We ran SevenNet-0 (machine-learned potential) on LiFe2IO6 [R3] (in the unit cell of LiNi2IO6) (remark: without LO-TO splitting) and found that its highest zone-center phonon frequency is 639 cm-1.
When Zr2Mo3Co [P6_3/mmc] is calculated with r2SCAN, the largest atomic moment is 1.55 μB, the magnetisation is 0.00 T, the size of the spin polarisation at Fermi level is 0.00 % and the lead of parallel spins over the best other order is -42 meV per magnetic atom.
When K2NiH5 [P4/mmm] (reaction: emptying_H2) is calculated with the RPA on a reaction (on r2SCAN's orbitals, with some energies from r2SCAN) (remark: from its rivals), the mean energy to give off all its H2 by the RPA is 0.64 eV per molecule.
We ran r2SCAN+U on Lu5Mo2O12 [C2] (temperature: 300) (remark: without scattering by spins) and found that its lattice thermal conductivity in its best direction at 300 K by the Boltzmann equation in r2SCAN+U is 5.00 W/(m K), its mean lattice thermal conductivity with one isotope of each element at 300 K by the Boltzmann equation in r2SCAN+U is 4.39 W/(m K), its lattice thermal conductivity along a at 300 K by the Boltzmann equation in r2SCAN+U is 4.40 W/(m K), its lattice thermal conductivity along b at 300 K by the Boltzmann equation in r2SCAN+U is 5.00 W/(m K) and its lattice thermal conductivity along c at 300 K by the Boltzmann equation in r2SCAN+U is 3.58 W/(m K).
When NiPd(BO3)2 [R-3] is calculated with r2SCAN+U and HSE06, the static dielectric constant is 8.
When SrLa2O2F4 [I4/mmm] is calculated with r2SCAN+D3(BJ), the mean electron effective mass is 0.75 m_e.
When Hg on Ba's site in BaHgSe2 [Pmc21] (site 2a at 0 0.39 0.32) is calculated with r2SCAN+rVV10 with HSE06 band edges, the unpaired electrons (charge +2) is 0.00, the unpaired electrons (charge 0) is 0.00, the unpaired electrons (charge -1) is 1 and the unpaired electrons (charge -2) is 0.00.
When amorphous hafnium silicon aluminum oxide (Hf0.55Si0.26Al0.19O1.905) is calculated with r2SCAN+rVV10 (remark: a learned potential made the glass), the density is 6.42 g/cm³.
When Ac5InTe4 [I4/m] (spin-orbit: if heavy) is calculated with the Boltzmann equation for a metal (r2SCAN, scaled by Ziman's formula, with PBEsol's spin-orbit correction), the phonon-limited resistivity at 77 K by Ziman's formula in r2SCAN, with any correction for spin-orbit coupling is 9.26 μΩ cm.
When PbZnSn2Cl8 [P-1] is calculated with r2SCAN+rVV10, the volume is 26 Å³/atom.
We ran r2SCAN + spin-orbit coupling on MnRu2As [Fm-3m] and found that its orbital moments (spins along [1 1 −1], Ru) is -0.012 μB and its orbital moments (spins along [1 −1 0], Ru) is -0.001 μB.
We ran HSE06 on the Ti_Al defect in Al2SiTe [I-42d] and found that its transition level above valence band (+1/0) is 0.34 eV, its transition level below conduction band (+1/0) is 1.24 eV, its transition level above valence band (0/-1) is 1.25 eV and its transition level below conduction band (0/-1) is 0.33 eV.
When Ga2Al4O9 [P-3c1] (at 300 K) is calculated with r2SCAN, the lattice thermal conductivity is 16 W/(m K), the isotopically pure lattice thermal conductivity is 16 W/(m K), the lattice thermal conductivity in 100 nm grains is 8.4 W/(m K), the lattice thermal diffusivity is 5.0 mm²/s, the isochoric heat capacity is 3.13 MJ/(m³ K) and the heat capacity weighted anharmonic linewidth percent of frequency is 1.1.
When Zr3GeCN [P-3m1] is calculated with r2SCAN, the resistivity times mean free path along worst axis is 21.0 ×10⁻¹⁶ Ω m².
We ran r2SCAN on ScNbNi2Sn2 [Pmn2_1] and found that its distance to the next valence band is 0.03 eV.
When LaIrCuGa5 [Imm2] is calculated with r2SCAN, the absorption of a small sphere in water (400 to 700 nm) is 15 μm²/μm³ and the absorption of a small sphere in water (700 to 1350 nm) is 5.0 μm²/μm³.
When ScAl4N5 [I-4m2] is calculated with PET-OMat-S+D3(BJ) (machine-learned potential), the formation energy is -1.5 eV/atom.
We ran r2SCAN, of the electrons alone, at long wavelengths on Hf2ON2 [P1] and found that its birefringence is 0.047 and its refractive index is 2.546.
When Rb2CePd3F12 [R-3m] is calculated with r2SCAN, the mean electron effective mass is 22.00 m_e.
We ran GW (G0W0 from r2SCAN) on ordered Cd0.5Zn0.5Se0.5S0.5 [P3m1] and found that its computed band gap is 2.5 eV. In experiments on Cd0.5Zn0.5Se0.5S0.5 (wurtzite, P63mc), the band gap is 2.43 eV (film, 300 K, optical transmission).
When RbTlUCl6 [P-31c] is calculated with r2SCAN+U, the field gradient Vzz (Cl) is 3.70 ×10²¹ V/m², the field gradient's asymmetry (Cl) is 0.77, the quadrupole coupling size (Cl) is 7.30 MHz and the highest NQR line (Cl) is 4.00 MHz.
When Mg3Ni5O8 [R-3m] (at 600 K) is calculated with r2SCAN+U, the frequency below which heat is carried in 100 nm grains (50%) is 122 cm-1 and the frequency below which heat is carried in 100 nm grains (90%) is 320 cm-1.
We ran HSE06 + spin-orbit coupling on positive charge carriers (holes) in TlHgCl3 [Pnma] and found that its highest power factor over relaxation time (300 K) is 8.7 ×10¹⁰ W/(m K² s), its highest power factor over relaxation time (600 K) is 18 ×10¹⁰ W/(m K² s) and its highest power factor over relaxation time (900 K) is 22 ×10¹⁰ W/(m K² s).
When Hf3InP [Cmcm] (+2.4% [010] uniaxial strain, lateral dimensions fixed) is calculated with MACE-MPA-0 (machine-learned potential), the energy relative to the unstrained cell is 4.298 meV/atom and the uniaxial stress, positive in tension is 2.736 GPa.